crystal & symmetry & case & functional & remark & result & lab value \\
\hline
Sc8As4S3 & C2/m & W-for-Sc substitution (W_Sc) (next to 2 As and 3 S), 1 in 16 & HSE & - & ΔE_sub 4.9 eV & - \\
Y4Mg3Au10 & Cmce & - & r²SCAN & - & mean Bader charge on yttrium atoms 1.82 e; mean Bader charge on magnesium atoms 1.58 e; mean Bader charge on gold atoms -1.20 e & - \\
RhAl4Ge & I41/amd & (110) surface, 6.3 Å film & r²SCAN & - & surface energy per unit area 1.3 J m⁻² & - \\
NiSi & Pmmn & - & r²SCAN & - & unscreened plasma frequency 5.1 eV; vF,rms 0.67 ×10⁶ m/s; logarithmic moment ωln of the Eliashberg function 22 meV; α²F(ω)/ω-weighted RMS phonon energy 29 meV; λ⟨ω²⟩ 170 meV²; phonon energy at which the cumulative electron-phonon coupling λ(ω) reaches half its total 22 meV & NiSi (Pnma): plasma energy = 3.8 eV (Drude fit to optical constants) \\
Ag2GaBO4 & I-4 & B vacancy, in equilibrium with the phases into which the crystal would decompose & r²SCAN with HSE06 band edges & - & defect formation energy ΔHD,q (q = -2, EF = EV) 6.58 eV; defect formation energy ΔHD,q (q = -3, EF = EV) 9.34 eV & - \\
V2NiPt3 & Cmmm & - & r²SCAN & - & bare plasma frequency ωpl 2.90 eV; rms band velocity at the Fermi level 2.23 ×10⁵ m/s; electrical resistivity times electron MFP 14.9 ×10⁻¹⁶ Ω m²; smallest intraband plasma frequency 2.66 eV; largest principal value of ωp 3.21 eV; figure of merit ρλ along the optimal transport axis 12.8 ×10⁻¹⁶ Ω m² & - \\
C6HBr2N3O6 & C2 & at 1.5 GPa & G0W0+BSE & - & lowest direct exciton binding energy 2.826 eV; EX (lowest bright state) 3.749 eV & - \\
Sr2VN3 & C2/c & Sr self-interstitial (Sr_i), in the growth that favours it most & r²SCAN with HSE06 band edges & further charges may be stable & defect formation energy ΔHD,q (q = +2, EF = EV) -0.42 eV & - \\
Cd3ZnTe4 & Amm2 & +3% uniaxial strain along [100], other dimensions held & PET-OMat-S+D3(BJ) (machine-learned potential) & - & softest optical mode frequency at q = 0 (negative if unstable) 23.38 cm-1 & - \\
KRhNpSe3 & P21/m & 237Np Mössbauer spectrum & r²SCAN+rVV10 & - & Np IS vs. NpAl2 12 mm/s & - \\
Sc3CoAl3Ge2 & P-62m & - & PBEsol+DMFT & - & calculated bandgap 0.0 eV & - \\
LaCrAl11 & C2/m & - & r²SCAN & - & bulk modulus K 84 GPa & - \\
Nb2Pd3Se8 & Pbam & Cr-for-Nb substitution (Cr_Nb) & r²SCAN with HSE06 band edges & - & trap level Et − Ev (0/-1) 0.85 eV; trap depth Ec − Et (0/-1) 0.15 eV & - \\
crystalline NbVN2/amorphous ZrO2 interface, with 7 O/nm² at the interface & - & - & r²SCAN with HSE06 band edges & a learned potential made the glass; doubtful & Schottky barrier Φp 2.781 eV & - \\
ZnxCr1−xTe (x = 0.933) & F-43m & disordered solid solution & r²SCAN+rVV10 & - & average magnitude of the local Cr spin moment (atomic spheres) 3.60 Bohr magnetons & - \\
Ba2BiCuO6 & I4/mmm & - & r²SCAN & - & interband contribution to ε2 at 3 eV 3.8; interband contribution to ε2 at 5 eV 1.5 & - \\
PrCdTl & P63/mmc & - & r²SCAN & - & average volume per atom 27 Å³ per atom & - \\
Ce3Si2S8Cl & C2/c & - & r²SCAN & - & Vzz at the Si nucleus -0.88 ×10²¹ V/m²; (Vxx − Vyy)/Vzz at the Si site 0.11; Vzz at the Cl nucleus -5.49 ×10²¹ V/m²; (Vxx − Vyy)/Vzz at the Cl site 0.10; magnitude of e²qQ/h at the Cl site 10.8 MHz; frequency of the uppermost Cl NQR line 5.43 MHz & - \\
IrIn5 & I4/mcm & neutral B interstitial (B_i), 24-atom cell & HSE & - & mean density of states in a window of roughly ±0.4 eV centred on EF 0.213 states/eV per atom & - \\
SrPaNb2O8 & I-4 & - & HSE & - & calculated minimum direct band gap 2.33 eV & - \\
AgNTe2 & Cmmm & - & r²SCAN+rVV10 & - & N(EF) with SOC 0.33 per eV per atom & - \\
Pb3As2 & R-3m & - & rev-vdW-DF2 & - & density ρ 9.11 g/cm3; energy relative to competing phases 68 meV per atom; density of states at the Fermi energy 0.45 per eV per atom & - \\
TlFeCr2O8 & C2/m & - & r²SCAN+U shifted to the HSE06 gap & - & direct absorption onset at α = 1 μm⁻¹ 3.04 eV; calculated absorption onset relative to the band gap 0.08 eV; direct absorption onset at α = 10 μm⁻¹ 3.25 eV; optical absorption coefficient for vertical transitions at a wavelength of 589 nm 0.00 per μm; ideal PCE at 0.5 μm absorber thickness (direct transitions only) 4.2 % & - \\
Cu2ScGaO4 & P-3m1 & Sc on Cu's site & r²SCAN with HSE06 band edges & further charges may be stable & trap level Et − Ev (+2/+1) 1.88 eV; trap depth Ec − Et (+2/+1) 0.65 eV & - \\
Rb2SrP2O7 & C2/c & holes in the valence band & HSE06+SOC & The holes are so heavy that they may hop rather than move in bands, which the calculation assumes & peak relaxation-time-normalized power factor at 300 K 7.6 ×10¹⁰ W/(m K² s); peak relaxation-time-normalized power factor at 600 K 11 ×10¹⁰ W/(m K² s); peak relaxation-time-normalized power factor at 900 K 10 ×10¹⁰ W/(m K² s) & - \\
MnBr3 & R-3 & spins alternating (0001) planes & rev-vdW-DF2 & - & max. atomic spin moment ms 3.702 Bohr magnetons; E − EFM (FM-initialized reference) 25.03 meV per Mn atom & - \\
Cu2InAlS4 & I-42m & - & HSE06+SOC & - & Seebeck coefficient at zero doping and T = 900 K -612 uV/K & - \\
MnNi2RhN & P4/mmm & - & r²SCAN & - & Mn 3d partial density of states at the Fermi level per eV per Mn atom 0.37; Ni 3d partial density of states at the Fermi level per eV per Ni atom 0.76; Rh 4d partial density of states at the Fermi level per eV per Rh atom 0.96; N 2p partial density of states at the Fermi level per eV per N atom 0.26 & - \\
Mg6Pt2Ag & P-3m1 & - & r²SCAN & - & Pt 5d PDOS per atom integrated over occupied states 9.5; mean energy of the filled platinum 5d states measured from the Fermi level -3.26 eV; Ag 4d PDOS per atom integrated over occupied states 9.9; mean energy of the filled silver 4d states measured from the Fermi level -5.66 eV & - \\
Rb2InScS4 & P2/m & - & r²SCAN+D3(BJ)-ATM & - & softest optical mode frequency at q = 0 (negative if unstable) 63.06 cm-1; one-third of the trace of the high-frequency dielectric tensor 5.173; isotropically averaged refractive index n(λ → ∞) 2.274 & - \\
Ge4SnSTe2Se2 & C2/m & - & N12 & doubtful: the gap is so narrow that the bands may be inverted & conduction-band effective mass 0.14 m₀ & - \\
Si3Ge7 & R3m & - & GGA-PBEsol & - & softest optical mode frequency at q = 0 (negative if unstable) 47.69 cm-1 & - \\